Experiments find that Ni2MnGa (L2_1, Fm-3m, Z = 4, 293 K, read from a figure, depends on cooling time, X-ray diffraction) has a conventional cell volume of 197.8 Å³.

Experiments find that Hf2Si (I4/mcm, Z = 4, polycrystal, X-ray powder diffraction) has a conventional cell volume of 222.7 Å³.

Experiments find that RhSb3 (unfilled skutterudite, Im-3, 32 atoms per cell, powder) has a conventional cell volume of 786.8 Å³.

Experiment gives MgSe (rock-salt, Fm-3m, Z = 4) a conventional cell volume of 163 Å³.

Experiments find that Na3PS4 (I-43m, 16 atoms per cell, powder) has a conventional cell volume of 339.8 Å³.

Experiments find that BaYb6Si7O24 (P21/m, Z = 2, diffraction) has a conventional cell volume of 981.6 Å³.

Experiment gives NdClO (P4/nmm, 6 atoms per cell, powder X-ray diffraction) a conventional cell volume of 108.9 Å³.

Experiment gives SnPbS3 (Pnma, 20 atoms per cell, diffraction) a conventional cell volume of 465.6 Å³.

Experiments find that NdPt2 (Fd-3m, Z = 8, diffraction) has a conventional cell volume of 455.5 Å³.

Experiment gives Er2BiO2 (I4/mmm, Z = 2, 295 K, powder X-ray diffraction) a conventional cell volume of 194.6 Å³.

Experiment gives Dy (hcp, P63/mmc, 2 atoms per cell, 298 K) a conventional cell volume of 62.82 Å³.

Experiments find that Hg3SO6 (P31, Z = 3, diffraction) has a conventional cell volume of 431 Å³.